Experiment gives unstrained BP (F-43m) a volume of 11.68 Å³/atom (diffraction). zinc-blende BP [#216] (-1.2% biaxial strain in the (111) plane) was studied in r2SCAN+D3(BJ), where its cell volume per atom equals 11.3 Å3/atom.

Within HSE, MnGaO3 [#2] is found to have a cell volume per atom of 11.0 Å3/atom.

Within r2SCAN+rVV10, Ba8As5Cl [#82] is found to have a cell volume per atom of 34.7 Å3/atom.

Within MS0, MgYNi2Bi2 [#164] is found to have a cell volume per atom of 19.8 Å3/atom.

Within r²SCAN, Hf6CoSb2 [#189] is found to have a cell volume per atom of 20.4 Å3/atom.

Within PET-OMat-S (machine-learned potential), half-Heusler ZrNiGe [F-43m] (+3% biaxial strain in the (001) plane) is found to have a cell volume per atom of 17.7 Å3/atom.

Within r²SCAN, Ca4GaSn3 [#25] is found to have a cell volume per atom of 29.4 Å3/atom.

Within r²SCAN, SrAu3Ga5 [#63] is found to have a cell volume per atom of 20.3 Å3/atom.